DFT results

Formula & Space group & System & Theory & Result & measured \\
\hline
Zn2La2Cl & No. 166 & - & r²SCAN & shear modulus 31 GPa; Young's modulus 77 GPa & - \\
AlB2-type NbB2 & No. 191 & - & MS2 & formation energy -0.72 eV per atom & formation enthalpy -255.9 kJ/mol (298 K, fluorine bomb calorimetry) \\
Sc4BaO7 & No. 59 & - & r²SCAN & median energy of the optical transitions 8.487 eV & - \\
Ga4Te3Se & Pm & - & LDA & lowest optical phonon at the zone centre (negative if imaginary) 44.66 cm⁻¹ & - \\
Hf3Co2Ir2Si5 & Pmm2 & - & BEEF-vdW & density of states within about 0.4 eV of the Fermi level 0.490 states/eV per atom & - \\
MgBaK2Br6 & No. 14 & - & r2SCAN+rVV10 & field gradient Vzz (K) -1.07 ×10²¹ V/m²; field gradient's asymmetry (K) 0.59; quadrupole coupling size (K) 1.55 MHz; highest NQR line (K) 0.822 MHz; field gradient Vzz (Ba) -1.22 ×10²¹ V/m²; field gradient's asymmetry (Ba) 0.89 & - \\
EuCaPBr & No. 160 & - & r2SCAN+rVV10 & interband ε2 (0.5 eV) 6.7; interband ε2 (0.75 eV) 4.6; interband ε2 (1 eV) 3.4; interband ε2 (1.25 eV) 2.1; interband ε2 (1.5 eV) 1.1; interband ε2 (2 eV) 1.5 & - \\
CoSbS & No. 61 & (001) surface, terminated by S over Co & r²SCAN & tensile surface stress averaged over directions 0.3 N/m & - \\
Y3ScO6 & R-3 & F on O's site, site 18f at 0.03 0.21 0.4 & HSE & transition level above valence band (+1/0) 5.54 eV; transition level below conduction band (+1/0) 0.65 eV; transition level above valence band (0/-1) 5.75 eV; transition level below conduction band (0/-1) 0.43 eV & - \\
Gd2EuTe4 & No. 62 & (100) surface & r²SCAN & surface ionization energy 3.89 eV & - \\
AlCu2BSe4 & No. 82 & - & HSEsol & lowest optical phonon at the zone centre (negative if imaginary) 69.05 cm⁻¹ & - \\
USrKBr6 & No. 163 & - & HSE & theoretical band gap 3.28 eV & - \\